Crystal; Space group; Functional; Average volume per atom [Å3/atom]; lab value
orthorhombic GaAl2N3; Immm; DFT-r2SCAN; 8.6; -
cubic Laves phase Al2La; -; optB88-vdW; 23.0; -
tridymite-type AlPO4; P63mc; r2SCAN+U; 17.5; AlPO4 (P3121): volume 12.86 Å³/atom (diffraction)
orthorhombic Ti3HfN2; Amm2; DFT-PBE; 13.2; -